First-principles data

At the r2SCAN level, LiNbO3-type magnesium titanate in R3c, #161 shows a volume of 10.2 Å³ per atom. Experiment gives MgTiO3 (R-3) a volume of 10.25 Å³/atom (diffraction). According to PBEsol, B2 ScRu has a volume of 15.9 Å³ per atom. When it is measured, the volume is 16.43 Å³/atom (diffraction).